Formula	Space group	System	measured	Functional	Remark	Result
a-Al2O3-HfO2-SiO2 (molar ratio 51.5:25.8:22.7)	-	-	-	r2SCAN+rVV10	a learned potential made the glass	density ρ 4.383 g/cm³; E-modulus 141.928 GPa; mean number of nearest neighbours around a cation 4.830; avg. bond length 1.857 Å; formation energy per atom (E_form) -3.258 eV/atom
Ta3FeRu2	#65	-	-	DFT-r2SCAN	-	electric field gradient (EFG) Vzz at iron nuclei -3.57 ×10²¹ V/m²; ηQ(Fe) 0.10; electric field gradient (EFG) Vzz at ruthenium nuclei 1.90 ×10²¹ V/m²; ηQ(Ru) 0.45; modulus of the ruthenium nuclear quadrupole coupling e²Qq/h 21.2 MHz; highest NQR transition frequency for Ru 6.13 MHz
CoMnCrO4	#74	-	-	r2SCAN+U	-	a-axis hole effective mass 6.9 m_0; c-axis hole effective mass 14 m_0; b-axis hole mass mh,b 14 m_0
AlAs0.375P0.625/In0.25Ga0.75P on AlP(110)	-	-	-	HSE06 with spin–orbit coupling	-	conduction-band edge of In0.25Ga0.75P above that of AlAs0.375P0.625 0.401 eV; valence-band edge of AlAs0.375P0.625 above that of In0.25Ga0.75P -0.395 eV; computed band gap Eg of AlAs0.375P0.625 1.911 eV; computed band gap Eg of In0.25Ga0.75P 1.916 eV
amorphous Ho0.6Al0.4O1.5/3C-SiC stack	-	-	-	r2SCAN with hybrid band edges	a learned potential made the glass; this method failed its lab check; 4f levels left out	conduction-edge offset (Ho0.6Al0.4O1.5 relative to 3C-SiC) 2.908 eV; valence-edge offset (barrier for holes) 1.012 eV
PtAuSb	#12	-	-	DFT-r2SCAN	-	mean Bader charge on platinum atoms -0.58 e; mean Bader charge on gold atoms -0.22 e; mean Bader charge on antimony atoms 0.81 e
KTl2BiCl6	#146	-	-	r2SCAN+rVV10	-	band center ε_6s − E_VBM of occupied Bi states -8.70 eV; 6p-projected electron count per Bi site in the occupied bands 1.8; 3p-projected electron count per Cl site in the occupied bands 5.5; band center ε_3p − E_VBM of occupied Cl states -1.56 eV
Hf5Te2	#139	-	-	r2SCAN+rVV10	-	computed band-gap energy 0.00 eV
P4/nmm Ta2Se(001) on I41/a CaWO4(001)	-	-	-	r2SCAN+rVV10	this method failed a lab check: work of separation	ideal work of separation 0.30 J/m2
MgSb2O4	#135	-	-	DFT-r2SCAN	-	bandgap pressure coefficient αP -65.9 meV/GPa; computed V(dE_g/dV) 3.75 eV; computed volume deformation potential of the minimum direct band gap 3.71 eV; modulus of hydrostatic compression 56.8 GPa
amorphous SiO2	-	Cr on Si's site	-	DFT-HSE06	this method failed its lab check; a learned potential made the glass; HSE06 spreads holes too much in silica	σ[ε(+1/0)] over sites, level referenced to the VBM 0.08 eV; σ[ε(0/-1)] over sites, level referenced to the VBM 0.20 eV; σ[ε(-1/-2)] over sites, level referenced to the VBM 0.22 eV
La4Cu2Sn5	#12	-	-	DFT-r2SCAN	-	Cu–Sn nearest-neighbor distance 2.65 Å; La–Sn nearest-neighbor distance 3.25 Å
a-SiO0.84N0.77	-	-	-	r2SCAN+rVV10	a learned potential made the glass; this method failed its lab check; its conductivities tend to be low	Allen-Feldman thermal conductivity at room temperature 1.15 W/(m K); thermal diffusivity D at room temperature 0.590 mm²/s
Ba3YHf2O9	#164	-	-	DFT-r2SCAN	-	magnetization 0.050 T; spin polarization at EF -93 %
tetragonal perovskite PbTiO3	-	-	volume = 12.63 Å³/atom (diffraction)	r2SCAN+rVV10	-	atomic volume 12.7 A^3/atom
Al4CON2	I-42m	-	-	DFT-r2SCAN	-	elastic stiffness constant C11 258 GPa; elastic stiffness constant C12 156 GPa; elastic stiffness constant C13 141 GPa; elastic stiffness constant C33 294 GPa; elastic stiffness constant C44 162 GPa; elastic stiffness constant C66 172 GPa
Sr6CuSb2	#189	-	-	r2SCAN+rVV10	-	electric field gradient (EFG) Vzz at copper nuclei 4.05 ×10²¹ V/m²; ηQ(Cu) 0.00; modulus of the copper nuclear quadrupole coupling e²Qq/h 21.5 MHz; highest NQR transition frequency for Cu 10.8 MHz; electric field gradient (EFG) Vzz at antimony nuclei 0.16 ×10²¹ V/m²; ηQ(Sb) 0.00
Cu2WO4	#2	-	-	r2SCAN with HSE06 band edges	-	p-type limit of EF − EV -0.03 eV; n-type Fermi-level limit below the conduction band edge 1.12 eV
ordered ZnSe0.75S0.25	#215	S 2p3/2 core electrons	-	DFT-HSE06	-	binding energy with respect to the top of the valence band 160.62 eV
V3CoNi2Si3	#156	-	-	DFT-PBEsol	-	ΔHf -0.14 eV/atom
NiCo3O8	R-3m	-	-	r2SCAN+U+rVV10 and HSE06	-	frequency of the highest polar LO mode 726 cm⁻¹
Na3PuO4	#65	-	-	DFT-r2SCAN	-	splitting between the top valence band and the next same-spin band 0.00 eV
TiGaF5	#15	lanthanum substitutional on titanium, 1/4 substitution	-	SCAN0	-	computed HOMO-LUMO gap 1.760 eV; total magnetization of the cell 1 μ_B; maximum local spin moment 0.857 μ_B
ordered MgTe0.8S0.2	#119	neutral tellurium vacancy defect, 4f site (0, 0.5, 0.05), under Te-rich conditions	-	r2SCAN+rVV10	-	unrelaxed formation energy E_f 4.46 eV; change in total magnetic moment 0.0 μ_B